Values from experiment

When Fe2CoO4 (Fd-3m, 56 atoms per cell, polycrystal, 295 K, X-ray diffraction) is measured, the unit-cell volume is 590 Å³.